DFT results

Be2CuScTe4 [I-42m]; DFT-r2SCAN; formation energy: -0.56 eV per atom
NbB3 [C2/c]; DFT-r2SCAN; formation energy: -0.52 eV per atom
Sc2CrVO6 [R3], T = 600 K; r²SCAN+U; frequency below which heat is carried in 100 nm grains (50%): 124 cm-1; frequency below which heat is carried in 100 nm grains (90%): 286 cm-1
InSiO3 [P-31m]; DFT-r2SCAN; calculated band gap: 2.46 eV
LaCu2Zn4 [I4/mmm], Ca substituting for La, 1 in 4; PET-MAD-S 1.6 (machine-learned potential); substitution energy: 0.28 eV
Rb6Hg3F14 [P3]; DFT-r2SCAN; magnetisation: 0.046 T
LiMnVF6 [P321]; r²SCAN+U; volume: 11.3 Å³ per atom [observed: volume 11.32 Å³/atom (293 K, diffraction)]
Ag3Bi4O12 [Im-3]; DFT-r2SCAN; bulk modulus: 130 GPa